Calculated properties

Within GFN1-xTB (tight binding), InGaAl2P4 (Pm) ((1+1) SL) is found to have a volume of 22.7 Å³ per atom.

rock-salt PbSe (Fm-3m) (-0.5% biaxial strain in the (111) plane) was studied in SCAN, where its volume equals 28.9 Å³ per atom. Experiment gives unstrained PbSe (Fm-3m) a volume of 28.67 Å³/atom (298 K, diffraction).

Pb2ScSbO6 (Fm-3m) was studied in DFT-r2SCAN, where its volume equals 13.3 Å³ per atom.

LiAlCl4 (P-42c) was studied in r²SCAN+rVV10, where its volume equals 24.9 Å³ per atom. In the lab, LiAlCl4 (P21/c) shows a volume of 24.63 Å³/atom (diffraction).